| Element | First ionization energy (kJ/mol) |
|---|---|
| Nb | 652 |
| Mo | 684 |